Calculated properties

Q: What does SG4 give for GaAgLa2 in No. 225?
A: The elastic stiffness coefficient c44 is 28.30 GPa, the Poisson's ratio (Hill) is 0.366, the vL (polycrystal) is 3.291 km s⁻¹, the vt (polycrystal) is 1.514 km s⁻¹ and the ΘD (elastic) is 171.0 K.

Task: estimate the PET-OMAD-S (machine-learned potential) result for scheelite-type MoCaO4 (remark: without LO-TO splitting).
Answer: highest phonon wavenumber at q = 0 (without LO–TO splitting) 862 cm⁻¹
In the lab, it shows a highest zone-centre phonon of 880 cm⁻¹ (scheelite, powder, Raman).

Task: estimate the r²SCAN+U result for Mg2FeNbO6 in R3 (at 600 K).
Answer: lattice thermal conductivity κL of an individual 100 nm crystallite along the a axis 3.2 W/(m·K), lattice thermal conductivity along the b axis within a single 100 nm grain 3.2 W/(m·K) and intragranular κ_lat along the c axis (grain size 100 nm) 2.9 W/(m·K)

Task: estimate the LDA result for AlIn2NSb2 in No. 156.
Answer: ΔEf 0.02 eV atom⁻¹